{"formula": "Fr2KTlCl6", "sg": "Fm-3m", "xc": "r2SCAN+rVV10 shifted to the HSE06 gap", "refractive index n (λ → ∞)": 1.73, "high-frequency dielectric constant": 2.99, "n at 589 nm": 1.76, "Abbe number (νd)": 28, "direct optical absorption onset E_onset at 1 μm⁻¹ [eV]": 4.02, "calculated offset of the absorption onset above the band gap [eV]": 0.29}
{"formula": "BeZnSi2As4", "sg": "I-4", "xc": "r2SCAN shifted to the HSE06 gap", "refractive index n (λ → ∞)": 3.15, "high-frequency dielectric constant": 9.90, "n at 589 nm": 3.54, "long-wavelength refractive-index anisotropy": 0.022, "Δn at 589 nm": 0.046, "direct optical absorption onset E_onset at 1 μm⁻¹ [eV]": 2.54}
{"formula": "BaTeO3", "sg": "P2_1", "xc": "r2SCAN shifted to the HSE06 gap", "refractive index n (λ → ∞)": 1.74, "high-frequency dielectric constant": 3.03, "n at 589 nm": 1.78, "long-wavelength refractive-index anisotropy": 0.069, "Δn at 589 nm": 0.077, "Abbe number (νd)": 31}
{"formula": "AlTi2O5", "sg": "Cmcm", "xc": "r2SCAN+U shifted to the HSE06 gap", "refractive index n (λ → ∞)": 3.22, "high-frequency dielectric constant": 10.4, "long-wavelength refractive-index anisotropy": 2.410, "Δn at 589 nm": 1.933, "direct optical absorption onset E_onset at 1 μm⁻¹ [eV]": 0.67, "calculated offset of the absorption onset above the band gap [eV]": 0.14}
{"formula": "Tl3Mg2VF9", "sg": "P-3m1", "xc": "r2SCAN+U shifted to the HSE06 gap", "refractive index n (λ → ∞)": 1.78, "high-frequency dielectric constant": 3.17, "n at 589 nm": 1.81, "long-wavelength refractive-index anisotropy": 0.002, "Δn at 589 nm": 0.002, "Abbe number (νd)": 34}
{"formula": "SrYbH2Cl2", "sg": "P4mm", "xc": "r2SCAN shifted to the HSE06 gap", "refractive index n (λ → ∞)": 1.91, "high-frequency dielectric constant": 3.64, "n at 589 nm": 1.98, "long-wavelength refractive-index anisotropy": 0.017, "Δn at 589 nm": 0.025, "direct optical absorption onset E_onset at 1 μm⁻¹ [eV]": 2.69}
{"formula": "BaLa4Cr4TiO15", "sg": "Cmmm", "xc": "r2SCAN+U shifted to the HSE06 gap", "refractive index n (λ → ∞)": 2.26, "high-frequency dielectric constant": 5.09, "n at 589 nm": 2.33, "long-wavelength refractive-index anisotropy": 0.020, "Δn at 589 nm": 0.028, "Abbe number (νd)": 23}
{"formula": "Li5InO4", "sg": "P2/m", "xc": "r2SCAN shifted to the HSE06 gap", "refractive index n (λ → ∞)": 1.76, "high-frequency dielectric constant": 3.09, "n at 589 nm": 1.78, "long-wavelength refractive-index anisotropy": 0.022, "Δn at 589 nm": 0.024, "Abbe number (νd)": 42}
{"formula": "KNiAu3(CN)6", "sg": "P312", "xc": "r2SCAN shifted to the HSE06 gap", "refractive index n (λ → ∞)": 1.96, "high-frequency dielectric constant": 3.86, "n at 589 nm": 2.07, "long-wavelength refractive-index anisotropy": 0.090, "Δn at 589 nm": 0.031, "Abbe number (νd)": 9.9}
{"formula": "K3PuSb2Se6", "sg": "C2/m", "xc": "r2SCAN+rVV10 shifted to the HSE06 gap", "refractive index n (λ → ∞)": 2.69, "high-frequency dielectric constant": 7.25, "n at 589 nm": 2.98, "long-wavelength refractive-index anisotropy": 0.293, "Δn at 589 nm": 0.437, "direct optical absorption onset E_onset at 1 μm⁻¹ [eV]": 2.65}
{"formula": "Ca2BiSbO6", "sg": "R-3", "xc": "r2SCAN shifted to the HSE06 gap", "refractive index n (λ → ∞)": 2.08, "high-frequency dielectric constant": 4.32, "n at 589 nm": 2.15, "long-wavelength refractive-index anisotropy": 0.081, "Δn at 589 nm": 0.089, "Abbe number (νd)": 21}
{"formula": "Ag2FeSbO6", "sg": "P2_1/c", "xc": "r2SCAN+U shifted to the HSE06 gap", "refractive index n (λ → ∞)": 2.79, "high-frequency dielectric constant": 7.76, "n at 589 nm": 2.91, "long-wavelength refractive-index anisotropy": 0.816, "Δn at 589 nm": 0.649, "direct optical absorption onset E_onset at 1 μm⁻¹ [eV]": 1.67}
{"formula": "K3Bi3SnO8", "sg": "R-3m", "xc": "r2SCAN shifted to the HSE06 gap + SOC", "refractive index n (λ → ∞)": 2.17, "high-frequency dielectric constant": 4.72, "n at 589 nm": 2.30, "long-wavelength refractive-index anisotropy": 0.233, "Δn at 589 nm": 0.269, "direct optical absorption onset E_onset at 1 μm⁻¹ [eV]": 3.04}
{"formula": "RbLaPo2", "sg": "R-3m", "xc": "r2SCAN shifted to the HSE06 gap + SOC", "refractive index n (λ → ∞)": 2.62, "high-frequency dielectric constant": 6.89, "n at 589 nm": 3.51, "long-wavelength refractive-index anisotropy": 0.214, "Δn at 589 nm": 0.728, "direct optical absorption onset E_onset at 1 μm⁻¹ [eV]": 1.98}
{"formula": "Sr3NbN3", "sg": "P6_3/m", "xc": "r2SCAN shifted to the HSE06 gap", "refractive index n (λ → ∞)": 2.75, "high-frequency dielectric constant": 7.55, "n at 589 nm": 2.32, "long-wavelength refractive-index anisotropy": 0.883, "Δn at 589 nm": 0.486, "direct optical absorption onset E_onset at 1 μm⁻¹ [eV]": 1.50}
{"formula": "Sr2YCu2CoO7", "sg": "Fmmm", "xc": "r2SCAN+U shifted to the HSE06 gap", "refractive index n (λ → ∞)": 2.19, "high-frequency dielectric constant": 4.81, "n at 589 nm": 2.35, "long-wavelength refractive-index anisotropy": 0.238, "Δn at 589 nm": 0.362, "Abbe number (νd)": 8.3}
{"formula": "LaTaO4", "sg": "P2_1/c", "expt.": "LaTaO4 (monoclinic P21/c): electronic permittivity 4.63 (ceramic, 300 K, infrared reflectivity fit)", "xc": "r2SCAN shifted to the HSE06 gap", "refractive index n (λ → ∞)": 2.09, "high-frequency dielectric constant": 4.38, "n at 589 nm": 2.14, "long-wavelength refractive-index anisotropy": 0.120, "Δn at 589 nm": 0.124, "Abbe number (νd)": 31}
{"formula": "Fr2KRuF6", "sg": "Fm-3m", "xc": "r2SCAN shifted to the HSE06 gap", "refractive index n (λ → ∞)": 1.58, "high-frequency dielectric constant": 2.51, "n at 589 nm": 1.60, "direct optical absorption onset E_onset at 1 μm⁻¹ [eV]": 7.07, "calculated offset of the absorption onset above the band gap [eV]": 4.41, "direct optical absorption onset E_onset at 10 μm⁻¹ [eV]": 7.25}
{"formula": "K3Tl3ZrO8", "sg": "R-3m", "xc": "r2SCAN shifted to the HSE06 gap", "refractive index n (λ → ∞)": 2.03, "high-frequency dielectric constant": 4.13, "n at 589 nm": 2.13, "long-wavelength refractive-index anisotropy": 0.199, "Δn at 589 nm": 0.251, "direct optical absorption onset E_onset at 1 μm⁻¹ [eV]": 2.85}
{"formula": "PbSnS2", "sg": "Pmc2_1", "xc": "r2SCAN+rVV10 shifted to the HSE06 gap", "refractive index n (λ → ∞)": 3.41, "high-frequency dielectric constant": 11.6, "n at 589 nm": 4.30, "long-wavelength refractive-index anisotropy": 0.212, "Δn at 589 nm": 0.350, "direct optical absorption onset E_onset at 1 μm⁻¹ [eV]": 1.67}
{"formula": "C7H8O", "sg": "P2_1", "xc": "r2SCAN+rVV10 shifted to the HSE06 gap", "refractive index n (λ → ∞)": 1.72, "high-frequency dielectric constant": 2.96, "n at 589 nm": 1.76, "long-wavelength refractive-index anisotropy": 0.134, "Δn at 589 nm": 0.146, "Abbe number (νd)": 27}
{"formula": "Gd2GeI2", "sg": "P-3m1", "xc": "r2SCAN+rVV10 shifted to the HSE06 gap", "refractive index n (λ → ∞)": 3.42, "high-frequency dielectric constant": 11.7, "n at 589 nm": 2.55, "long-wavelength refractive-index anisotropy": 0.860, "Δn at 589 nm": 1.367, "direct optical absorption onset E_onset at 1 μm⁻¹ [eV]": 0.79}
{"formula": "BaB2O4", "sg": "R-3c", "expt.": "refractive index 1.6749 (α, at 532 nm, in the basal plane), size of the birefringence 0.15 (α, single crystal, at 266 nm)", "xc": "r2SCAN shifted to the HSE06 gap", "refractive index n (λ → ∞)": 1.61, "high-frequency dielectric constant": 2.61, "n at 589 nm": 1.63, "long-wavelength refractive-index anisotropy": 0.076, "Δn at 589 nm": 0.078, "Abbe number (νd)": 67}
{"formula": "Rb2OsBr4F2", "sg": "C2/m", "xc": "r2SCAN+rVV10 shifted to the HSE06 gap", "refractive index n (λ → ∞)": 1.83, "high-frequency dielectric constant": 3.34, "n at 589 nm": 1.89, "long-wavelength refractive-index anisotropy": 0.190, "Δn at 589 nm": 0.236, "direct optical absorption onset E_onset at 1 μm⁻¹ [eV]": 3.11}
{"formula": "Fr2PuBr6", "sg": "P-3m1", "xc": "r2SCAN+rVV10 shifted to the HSE06 gap", "refractive index n (λ → ∞)": 1.91, "high-frequency dielectric constant": 3.65, "n at 589 nm": 2.04, "long-wavelength refractive-index anisotropy": 0.010, "Δn at 589 nm": 0.093, "direct optical absorption onset E_onset at 1 μm⁻¹ [eV]": 2.19}
{"formula": "rhombohedral trimethylindium (C3H9In)", "xc": "r2SCAN+rVV10 shifted to the HSE06 gap", "refractive index n (λ → ∞)": 1.64, "high-frequency dielectric constant": 2.70, "n at 589 nm": 1.68, "long-wavelength refractive-index anisotropy": 0.003, "Δn at 589 nm": 0.005, "Abbe number (νd)": 28}
{"formula": "HoErCBr2", "sg": "P3m1", "xc": "r2SCAN+rVV10 shifted to the HSE06 gap", "refractive index n (λ → ∞)": 2.61, "high-frequency dielectric constant": 6.83, "n at 589 nm": 2.52, "long-wavelength refractive-index anisotropy": 0.313, "Δn at 589 nm": 0.092, "direct optical absorption onset E_onset at 1 μm⁻¹ [eV]": 1.63}
{"formula": "Sr4N2HBr", "sg": "R-3m", "xc": "r2SCAN shifted to the HSE06 gap", "refractive index n (λ → ∞)": 2.15, "high-frequency dielectric constant": 4.60, "n at 589 nm": 2.29, "long-wavelength refractive-index anisotropy": 0.044, "Δn at 589 nm": 0.066, "Abbe number (νd)": 9.1}
{"formula": "AgScSeS", "sg": "Cm", "xc": "r2SCAN shifted to the HSE06 gap", "refractive index n (λ → ∞)": 2.86, "high-frequency dielectric constant": 8.16, "n at 589 nm": 3.27, "long-wavelength refractive-index anisotropy": 0.098, "Δn at 589 nm": 0.195, "direct optical absorption onset E_onset at 1 μm⁻¹ [eV]": 2.48}
{"formula": "SrTiTeO6", "sg": "P-31c", "xc": "r2SCAN shifted to the HSE06 gap", "refractive index n (λ → ∞)": 1.90, "high-frequency dielectric constant": 3.63, "n at 589 nm": 1.94, "long-wavelength refractive-index anisotropy": 0.109, "Δn at 589 nm": 0.122, "Abbe number (νd)": 31}
{"formula": "TlMnCrS3", "sg": "P2_1/m", "xc": "r2SCAN shifted to the HSE06 gap", "refractive index n (λ → ∞)": 2.85, "high-frequency dielectric constant": 8.10, "n at 589 nm": 3.49, "long-wavelength refractive-index anisotropy": 0.138, "Δn at 589 nm": 0.181, "direct optical absorption onset E_onset at 1 μm⁻¹ [eV]": 1.91}
{"formula": "BaCuInF7", "sg": "C2/c", "xc": "r2SCAN shifted to the HSE06 gap", "refractive index n (λ → ∞)": 1.50, "high-frequency dielectric constant": 2.24, "n at 589 nm": 1.50, "long-wavelength refractive-index anisotropy": 0.042, "Δn at 589 nm": 0.044, "Abbe number (νd)": 93}